Computed values

When Si6BiAs3 in P-3m1, #164 is calculated with r2SCAN+rVV10, the average volume per atom is 23.4 Å^3/atom. We ran r2SCAN on zinc-blende GaP in F-43m, #216 (-1.5% biaxial strain in the (001) plane) and found that its average volume per atom is 20.2 Å^3/atom. In the lab, unstrained GaP (F-43m) shows a volume of 20.24 Å³/atom (diffraction). We ran LDA on GaBP2 in P3m1, #156 (+1.2% biaxial strain in the (0001) plane) and found that its average volume per atom is 15.8 Å^3/atom. We ran r2SCAN+rVV10 on bismutohauchecornite (Bi2Ni9S8) and found that its average volume per atom is 14.9 Å^3/atom. When NaTl-type LiAl is calculated with PBEsol, the average volume per atom is 15.8 Å^3/atom. We ran PBEsol on hexagonal LiI and found that its average volume per atom is 32.2 Å^3/atom. As measured, LiI (Fm-3m) has a volume of 27.00 Å³/atom (diffraction). When NiAs-type PdTe (-1.5% biaxial strain in the (0001) plane) is calculated with MACE-MPA-0 (machine-learned potential), the average volume per atom is 22.2 Å^3/atom. Experimentally, unstrained PdTe (P63/mmc) has a volume of 21.17 Å³/atom (diffraction). When CsCl-type YIn is calculated with PET-OMAD-S (machine-learned potential), the average volume per atom is 25.4 Å^3/atom. When YIn (Pm-3m) is measured, the volume is 27.65 Å³/atom (diffraction). We ran r2SCAN on SrScN2 in R-3m, #166 and found that its average volume per atom is 14.5 Å^3/atom. When LiCo2Al4 in P4/mmm, #123 is calculated with r2SCAN, the average volume per atom is 13.4 Å^3/atom. We ran r2SCAN on Ni3Zn5 in P4/mmm, #123 and found that its average volume per atom is 12.1 Å^3/atom. We ran LDA on tetragonal PbTiO3 (remark: doubtful: it relaxed to a cell whose proportions differ from the given one's by over 8%) and found that its average volume per atom is 11.9 Å^3/atom. Experimentally, PbTiO3 (P4mm) has a volume of 12.63 Å³/atom (diffraction). We ran HSE06 on Cs2Au4SbP in I-4m2, #119 and found that its average volume per atom is 38.8 Å^3/atom. When rock-salt LiF (-2% biaxial strain in the (111) plane) is calculated with PBEsol, the average volume per atom is 7.8 Å^3/atom. When unstrained LiF (Fm-3m) is measured, the volume is 8.17 Å³/atom (diffraction). We ran PBEsol on LaCuPt4 in Cmmm, #65 and found that its average volume per atom is 17.6 Å^3/atom. When Li2Pt3B in P4332, #212 is calculated with r2SCAN, the average volume per atom is 13.0 Å^3/atom. When it is measured, the volume is 12.84 Å³/atom (diffraction).